Simulation summary

Task: estimate the PBEsol result for Ti2MoCN2 (I4/mmm) (remark: without LO-TO splitting).
Answer: highest zone-center phonon 633 cm⁻¹

Q: What does r2SCAN+rVV10 give for Ni₂Mg₃CaH₈ (No. 15)?
A: The formation energy is -0.4 eV per atom.

As measured, NaNO3 (R-3c) has a size of the birefringence of 0.25 (at 589 nm). As measured, NaNO3 (nitratine, R-3c) has a refractive index of 1.5 (at 589 nm, mean refractive index).
Q: What does r2SCAN, of the electrons alone give for nitrate of soda (No. 160)?
A: The refractive index is 1.507 and the birefringence is 0.235.

Q: What does r2SCAN+rVV10 give for Pt3B2 (R-3c) (no spin)?
A: The formation energy is -0.2 eV per atom.

Q: What does r2SCAN give for TiMoB4 (P6/mmm)?
A: The density is 6.03 g/cm³, the energy above competing phases is 70 meV/atom, the cohesive energy is 6.54 eV/atom and the states at Fermi level is 0.37 per eV per atom.

Task: estimate the r2SCAN result for AgMgAlO3 (R3m).
Answer: computed band gap 1.9 eV

When SnSe2 (P-3m1) is measured, the band gap is 1.02 eV.
Task: estimate the HSE06@PBE result for 1T-stannic selenide (No. 164).
Answer: computed band gap 1.2 eV

As measured, SmPdTl (P-62m) has a volume of 22.42 Å³/atom (diffraction).
Q: What does r2SCAN give for SmPdTl (P-62m)?
A: The volume is 23 Å³ per atom.